{"compound": "TiWSi3C5", "space_group": "P3m1, trigonal", "system": "uniaxial strain ε = -0.8% along [11-20]", "method": "DFT (r2SCAN)", "a-axis length [Å]": 3.133, "length of lattice vector c [Å]": 13.47, "density [g/cm3]": 5.486}
{"compound": "CuGa4AlTe8", "space_group": "P-42m", "system": "+3% uniaxial strain along [001]", "method": "mBJ", "calculated min. direct gap [eV]": 0.699}
{"compound": "NiHfTi", "space_group": "Fmmm, orthorhombic", "system": "at the lattice parameters of TiTaNi", "method": "hybrid DFT (HSE06)", "N(E) within ~0.2 eV of EF [states/eV per atom]": 0.596}
{"compound": "scheelite-type YVO4", "space_group": "I41/a", "method": "DFT (PBEsol)", "wavenumber of the lowest-lying optical phonon at the Brillouin zone centre (negative if imaginary) [cm⁻¹]": 148.3, "lattice thermal conductivity (κxx + κyy + κzz)/3 at 300 K [W/m·K]": 6.617, "lattice thermal conductivity perpendicular to the c axis at 300 K [W/m·K]": 6.993, "c-axis lattice thermal conductivity at 300 K [W/m·K]": 5.864, "direction-averaged lattice contribution to the thermal conductivity at 300 K with every element isotopically pure [W/m·K]": 6.619, "experiment": "YVO4 (I41/amd): thermal conductivity 8.9 W/(m K) (in the basal plane, 295 K, quasi-one-dimensional flash method), thermal conductivity 12.1 W/(m K) (along c, 295 K, quasi-one-dimensional flash method)"}
{"compound": "Nb3Mo5", "space_group": "P4/mmm, tetragonal", "method": "PET-OMAD-S (machine-learned potential)", "bulk modulus B0 [GPa]": 218}
{"compound": "BiScCsH", "space_group": "P3m1, trigonal", "method": "DFT (r2SCAN)", "wavenumber of the lowest-lying optical phonon at the Brillouin zone centre (negative if imaginary) [cm⁻¹]": 47.51, "average electronic part of the relative permittivity": 5.903, "zero-frequency electronic refractive index (directional average)": 2.430}
{"compound": "AlYLa2O", "space_group": "P4/mmm, tetragonal", "method": "DFT (r2SCAN)", "absolute value of the nuclear quadrupole coupling constant of oxygen [MHz]": 0.247, "highest O NQR frequency [MHz]": 0.074}
{"compound": "Bi2OS2", "space_group": "P4/nmm", "method": "PBEsol+D3", "calculated maximum gap around the Fermi energy [eV]": 0.862, "calculated E_gap (HOMO-LUMO) [eV]": 0.862, "experiment": "optical gap 0.99 eV (from a Tauc plot that assumes a direct transition, at an unstated temperature, by diffuse reflectance, on a powder)"}
{"compound": "Mn6Zn2CN", "space_group": "P4/mmm", "method": "DFT (r2SCAN)", "mean imaginary part of the interband dielectric function from 800 to 2500 nm": 24}
{"compound": "AlAgSr2", "space_group": "P2_1/m, monoclinic", "method": "DFT (r2SCAN)", "a-axis length [Å]": 6.157, "unit-cell parameter b [Å]": 4.749, "length of lattice vector c [Å]": 9.278, "density [g/cm3]": 3.909, "average nearest-neighbor distance [Å]": 2.957, "lattice parameter β (conventional cell) [degrees]": 103.8}
{"compound": "vertical Bi2Se3/In2Se3-oct heterostructure of monolayers", "method": "r²SCAN+rVV10", "binding energy per unit area [meV/Å^2]": 13.58, "separation between the two sheets [Å]": 3.335}
{"compound": "AlCoLu", "space_group": "Amm2, orthorhombic", "method": "DFT (r2SCAN)", "formation enthalpy [eV/atom]": -0.39}
{"compound": "AuPd2Ac2", "space_group": "Cmmm, orthorhombic", "method": "DFT (r2SCAN)", "imaginary part of the dielectric constant due to interband transitions at 3 eV": 11, "imaginary part of the dielectric constant due to interband transitions at 5 eV": 6.5}
{"compound": "GaAlB2N4", "space_group": "Pm", "method": "LAK", "formation enthalpy [eV/atom]": -0.94}
{"compound": "LuRa2SbO6", "space_group": "Fm-3m, cubic", "method": "DFT (r2SCAN)", "formation enthalpy [eV/atom]": -2.87}
{"compound": "PtIrMoNb", "space_group": "Pmmm, orthorhombic", "method": "DFT (r2SCAN)", "Nb 4d orbital occupancy per atom": 4.2, "centre of gravity of the occupied Nb 4d states with respect to the Fermi energy [eV]": -2.94, "Mo 4d orbital occupancy per atom": 5.2, "centre of gravity of the occupied Mo 4d states with respect to the Fermi energy [eV]": -2.65, "Ir 5d orbital occupancy per atom": 7.9, "centre of gravity of the occupied Ir 5d states with respect to the Fermi energy [eV]": -3.37}
{"compound": "WxSn1−xS2 (x = 0.744)", "space_group": "R3m, rhombohedral", "system": "random mixed crystal", "method": "r²SCAN+rVV10", "remark": "The semilocal gap was 0.10 eV narrower at other k-points than at the end members' valleys, so the gap is too wide by about that", "formation enthalpy [eV/atom]": -0.59}
{"compound": "BiSc4Sb2Te", "space_group": "P2/m, monoclinic", "method": "r²SCAN+rVV10", "density of states at the Fermi energy including spin-orbit interaction [per eV per atom]": 0.31}
{"compound": "Ca4CN4", "space_group": "Pnma, orthorhombic", "system": "excess electron self-trapped as a small polaron", "method": "DFT (r2SCAN)", "polaron stabilization energy [eV]": 0.39, "level position below the CBM [eV]": 1.86, "lattice distortion energy [eV]": 1.47, "hopping barrier [eV]": 0.31}
{"compound": "Zn3Ag4", "space_group": "P6/mmm, hexagonal", "method": "DFT (r2SCAN)", "reflectivity at 450 nm [%]": 71, "reflectivity at 550 nm [%]": 72, "reflectivity at 633 nm [%]": 73, "reflectivity at 650 nm [%]": 72}
{"compound": "Pd2SeBr2", "space_group": "I4_1/amd, tetragonal", "method": "r²SCAN+rVV10 shifted to the HSE06 gap", "calculated energy difference ΔE (absorption onset minus band gap) [eV]": 0.53, "E_onset (direct absorption, α = 10/μm) [eV]": 2.17, "ideal solar cell efficiency for a 0.5 μm thick absorber with direct absorption only [%]": 15.0}
{"compound": "Sn3PtIrRhLa3", "space_group": "P-6, hexagonal", "method": "DFT (r2SCAN)", "tin 5p density of states at the Fermi energy per eV per tin atom": 0.44}
{"compound": "Ca5Si3 on Si(001), with segregated Te", "method": "DFT (r2SCAN)", "interface energy per unit area [J/m²]": -0.16}
{"compound": "SnCs2As2O6", "space_group": "P-3m1, trigonal", "method": "DFT (r2SCAN)", "electron effective mass for density of states calculations [mₑ]": 0.96, "effective density of states for electrons at T = 300 K [cm^-3]": 2.4e+19, "energy offset of the second conduction band from the first [eV]": 1.80, "mh* [mₑ]": 2.7, "hole density-of-states effective mass [mₑ]": 6.9, "effective density of states for holes at T = 300 K [cm^-3]": 4.5e+20}
{"compound": "cubic SiP2O7", "space_group": "Pa-3, cubic", "method": "revPBE+D3", "formation enthalpy [eV/atom]": -2.15}
{"compound": "Al4Ag8Sr", "space_group": "I4/mmm, tetragonal", "method": "DFT (r2SCAN)", "electric field gradient Vzz at Sr [×10²¹ V/m²]": 0.80, "EFG asymmetry (Sr)": 0.00, "absolute value of the nuclear quadrupole coupling constant of strontium [MHz]": 5.91, "highest Sr NQR frequency [MHz]": 0.985, "electric field gradient Vzz at Al [×10²¹ V/m²]": -0.64, "EFG asymmetry (Al)": 0.71}
{"compound": "Mo6TmSe8", "space_group": "R-3, rhombohedral", "method": "DFT (r2SCAN)", "Tm 5d orbital occupancy per atom": 1.7, "Mo 4d orbital occupancy per atom": 5.2, "centre of gravity of the occupied Mo 4d states with respect to the Fermi energy [eV]": -2.47, "Se 4p orbital occupancy per atom": 4.4, "centre of gravity of the occupied Se 4p states with respect to the Fermi energy [eV]": -3.60}
{"compound": "Hg2Zn3S4Te", "space_group": "Imm2, orthorhombic", "method": "hybrid DFT (HSE06)", "calculated min. direct gap [eV]": 0.852}
{"compound": "AgZr6As2", "space_group": "P-62m, hexagonal", "method": "DFT (r2SCAN)", "Zr 4d orbital occupancy per atom": 3.1, "centre of gravity of the occupied Zr 4d states with respect to the Fermi energy [eV]": -1.61, "Ag 4d orbital occupancy per atom": 9.5, "centre of gravity of the occupied Ag 4d states with respect to the Fermi energy [eV]": -5.98, "As 4s orbital occupancy per atom": 1.5, "centre of gravity of the occupied As 4s states with respect to the Fermi energy [eV]": -11.61}
{"compound": "MgCd(NO2)4·2H2O", "space_group": "C2/c, monoclinic", "method": "DFT (r2SCAN)", "electron effective mass at 7° from the normal to the ab plane [mₑ]": 9.7, "me* (7° from [100]) [mₑ]": 12, "electron effective mass along the b axis [mₑ]": 19}
{"compound": "La2Pd2Cu", "space_group": "Immm", "system": "neutral La vacancy, 40-atom cell, from the pure elements", "method": "MACE-MPA-0 (machine-learned potential)", "ΔEf [eV]": 1.59}
{"compound": "ZrHfO4", "space_group": "Pc, monoclinic", "system": "C_O-Al_Hf, ordered alloy phase", "method": "hybrid DFT (HSE06)", "E_bind for Al_Hf′ + C_O• -> (Al_Hf–C_O)× (positive = bound) [eV]": 1.36, "E_bind for Al_Hf′ + C_O′′ -> (Al_Hf–C_O)′′′ (positive = bound) [eV]": -0.27}